Computed values

According to r2SCAN+U+rVV10, AgCl6MnRb2 (Fm-3m) has a volume per atom of 25.4 Å3/atom.

At the DFT-r2SCAN level, FO2RbTe (Cm) shows a volume per atom of 19.7 Å3/atom.

At the DFT-HSE06 level, TlSe-type InS2Tl (I4/mcm) shows a calculated bandgap energy of 1.40 eV. Measurements on InS2Tl (C2/c) find a band gap of 2.2 eV (indirect).

At the revPBE level, fcc Li shows a volume per atom of 21.1 Å3/atom. In experiments on it, the volume is 21.35 Å³/atom (diffraction).

According to DFT-r2SCAN, O2Ra (I4/mmm) has an E_form of -1.97 eV/atom.

According to DFT-r2SCAN, NiTi2N3 (C2/m) has a mass density of 5.07 g cm⁻³ and a cohesive energy per atom of 5.95 eV/atom.

According to DFT-r2SCAN, AtBrI6Rb2 (P1) has an ε_inf of 4.50.

At the DFT-PBEsol level, AlB2-type B2V shows a lowest zone-center optical phonon frequency (negative if imaginary) of 487.6 cm⁻¹, a ρab (phonon-limited, 300 K) of 8.452 uOhm cm, a phonon-limited electrical resistivity ρc at 300 K of 6.316 uOhm cm, a λep of 0.307 and an electronic MFP λe (T = 300 K) of 9.870 nm. When it is measured, the resistivity is 23 μΩ cm (298 K) and the resistivity is 13 μΩ cm (295 K, handbook value).

At the DFT-r2SCAN level, F6HfZn (R-3) shows a mass density of 5.13 g cm⁻³.

At the r2SCAN+rVV10 level, HgVF6 (P-1) (remark: the magnetic order is undecided) shows a magnetic moment per atom of 0.00 Bohr magnetons per atom.

At the PBE+D3(BJ) level, a 2D sheet of O6Sn5Zn (Pm) (layer count 1) shows a cleavage energy Ecl of 0.46 J/m2.

At the DFT-r2SCAN level, V6O13 (C2/m) shows an E_form of -2.51 eV/atom. Experimentally, it has a formation enthalpy of -4420 kJ/mol (298 K).

According to r2SCAN+U, CrGeMnO6 (C2/m) has a mass density of 5.43 g cm⁻³.

At the DFT-r2SCAN level, TiCu2P (Cmcm) shows an Allen–Dynes logarithmic average frequency of 20.5 meV, an intrinsic London penetration depth calculated with r²SCAN of 64 nm, a ξ_clean (r²SCAN) of 349 nm, a Fermi-surface variation of the superconducting energy gap Δ calculated with r2SCAN of 148 % and a r2SCAN product λ⟨ω²⟩ of EPC constant and mean square phonon frequency of 297 meV².

At the DFT-PBEsol level, zinc-blende GaP (F-43m) shows an isotropic shear modulus μ (Hill approximation) of 52.69 GPa, a Hill-averaged Young's modulus of 130.9 GPa, a c11 of 134.0 GPa, a c12 of 59.79 GPa and a c44 of 66.65 GPa. Experiment gives GaP (F-43m) a shear modulus of 56.5 GPa, a Young's modulus of 142 GPa, a C11 of 141.2 GPa (zincblende, single crystal, 300 K, n-type, 1-8e16 cm-3), a C12 of 62.5 GPa (cubic, single crystal) and a C44 of 70.47 GPa (zincblende, single crystal, 300 K, n-type, 1-8e16 cm-3).

According to DFT-r2SCAN, FeMo2O8Rb (P-3m1) has a magnetic moment per atom of 0.00 Bohr magnetons per atom.

At the DFT-HSE06 level, K2Ba4S5 (P2/m) shows a calculated Eg (direct) of 2.72 eV.

At the r2SCAN+rVV10 level, Br2Mg (R-3m) shows a volume per atom of 26.6 Å3/atom.

According to DFT-HSE06, Mg(IO3)2 (P21) has a magnetic moment per atom of 0.00 Bohr magnetons per atom.

According to r2SCAN+D4, BiBrS (Pnma) has a mass density of 6.02 g cm⁻³ and an E_hull (compound itself excluded from the hull) of 11 meV/atom. When BiBrS (Pnma) is measured, the density is 6.83 g/cm³ (298 K, X-ray).

At the DFT-r2SCAN level, CGdRu3 (Pm-3m) shows a mass density of 10.98 g cm⁻³, a cohesive energy per atom of 6.28 eV/atom and a density of states at the Fermi level of 0.49 per eV per atom.

At the r2SCAN+rVV10 level, stannite CuGaSe4Zn2 (I-42m) shows a mass density of 5.48 g cm⁻³, an E_hull (compound itself excluded from the hull) of 4 meV/atom and a cohesive energy per atom of 3.36 eV/atom.

According to r2SCAN with the coupling to phonons, LiZnAl2 (P4/mmm) has an electronic specific heat coefficient γ calculated with r2SCAN of 3.63 mJ/(mol K²).

At the DFT-PBE level, La2LiNbO6 (P21/c) shows a mass density of 5.95 g cm⁻³, an E_hull (compound itself excluded from the hull) of 16 meV/atom and a cohesive energy per atom of 6.63 eV/atom.